Simulation summary

CaB6 [Pm-3m]; AM05; G (polycrystalline average) 84.0 GPa; tensile modulus (isotropic) 213 GPa; Poisson's ratio of a randomly oriented polycrystal 0.267; second-order elastic constant C$_{11}$ 443 GPa; second-order elastic constant C$_{12}$ 7.2 GPa; second-order elastic constant C$_{13}$ 7.2 GPa; vs experiment: Young's modulus = 451.11 GPa (293 K)
hexagonal hafnium diboride; DFT-LDA; G (polycrystalline average) 264 GPa; tensile modulus (isotropic) 600 GPa; Poisson's ratio of a randomly oriented polycrystal 0.137; second-order elastic constant C$_{11}$ 646 GPa; second-order elastic constant C$_{12}$ 72.0 GPa; second-order elastic constant C$_{13}$ 140 GPa; vs experiment: shear modulus = 228 GPa, Young's modulus = 500 GPa (298 K), Poisson's ratio = 0.12 (polycrystal)
epsilon-iron monosilicide [P2$_{1}$3]; MS2; G (polycrystalline average) 176 GPa; tensile modulus (isotropic) 426 GPa; Poisson's ratio of a randomly oriented polycrystal 0.212; second-order elastic constant C$_{11}$ 462 GPa; second-order elastic constant C$_{12}$ 139 GPa; second-order elastic constant C$_{13}$ 139 GPa; vs experiment: shear modulus = 116.5 GPa (ultrasonic interferometry with synchrotron X-rays), Young's modulus = 312 GPa (polycrystal, 273 K, flexural resonance), C11 = 316.7 GPa (single crystal, 300 K), C12 = 112.9 GPa (single crystal, 292.8 K, ultrasonic pulse-echo)
Ta [Im-3m]; r2SCAN+rVV10; G (polycrystalline average) 68.9 GPa; tensile modulus (isotropic) 186 GPa; Poisson's ratio of a randomly oriented polycrystal 0.351; second-order elastic constant C$_{11}$ 282 GPa; second-order elastic constant C$_{12}$ 170 GPa; second-order elastic constant C$_{13}$ 170 GPa; vs experiment: shear modulus = 69.2 GPa (bcc), Young's modulus = 185 GPa (annealed), Poisson's ratio = 0.35 (bcc, soft annealed), C11 = 267 GPa (single crystal, 300 K), C12 = 157 GPa (cubic, single crystal, 298 K, adiabatic)
chalcopyrite ZnGeAs2 [I-42d]; r2SCAN0; G (polycrystalline average) 47.4 GPa; tensile modulus (isotropic) 118 GPa; Poisson's ratio of a randomly oriented polycrystal 0.240; second-order elastic constant C$_{11}$ 119 GPa; second-order elastic constant C$_{12}$ 52.7 GPa; second-order elastic constant C$_{13}$ 54.2 GPa